DFT results

According to r2SCAN+rVV10, TlBi2 (space group P6/mmm) has an energy above hull of 18 meV/atom, a cohesive energy of 2.48 eV/atom, a states at Fermi level of 0.46 per eV per atom, an unenhanced Sommerfeld coefficient of 3.21 mJ/(mol K²), a density of 11.03 g/cm³ and a formation energy with spin-orbit coupling of 0.011 eV/atom. In the lab, it shows a Sommerfeld coefficient of 8.64 mJ/(mol K²) (below 4 K, by relaxation calorimetry, on a polycrystal).
At the DFT-r2SCAN level, Sn3PdSr3 (space group #12) shows an energy above hull of 17 meV/atom, a cohesive energy of 3.54 eV/atom, a states at Fermi level of 0.35 per eV per atom, an unenhanced Sommerfeld coefficient of 5.74 mJ/(mol K²), a density of 5.63 g/cm³ and a formation energy with spin-orbit coupling of -0.784 eV/atom.
At the DFT-r2SCAN level, ZnCu5Ge (space group #65) shows an energy above hull of 98 meV/atom, a cohesive energy of 3.49 eV/atom, a states at Fermi level of 0.27 per eV per atom, an unenhanced Sommerfeld coefficient of 4.41 mJ/(mol K²) and a density of 8.18 g/cm³.
According to PBEsol+DMFT, Nb3CN2 (space group Ima2) has an electronic heat capacity coefficient γ of 3.588 mJ/(mol K²).
At the DFT-r2SCAN level, CuPdRhHf (space group #47) shows an energy above hull of 0.0 meV/atom, a cohesive energy of 5.65 eV/atom, a states at Fermi level of 0.17 per eV per atom, an unenhanced Sommerfeld coefficient of 1.56 mJ/(mol K²), a density of 12.62 g/cm³ and a formation energy with spin-orbit coupling of -0.705 eV/atom.
At the PBEsol+DMFT level, Mn4GaAl (space group Cmmm) shows an electronic heat capacity coefficient γ of 24.132 mJ/(mol K²).
According to DFT-r2SCAN, Ni2YCaGe4 (space group #38) has an energy above hull of 0.0 meV/atom, a cohesive energy of 4.54 eV/atom, a states at Fermi level of 0.34 per eV per atom, an unenhanced Sommerfeld coefficient of 6.40 mJ/(mol K²) and a density of 6.23 g/cm³.
According to PBEsol+DMFT, ScIrRhGa (space group F-43m) has an electronic heat capacity coefficient γ of 1.200 mJ/(mol K²).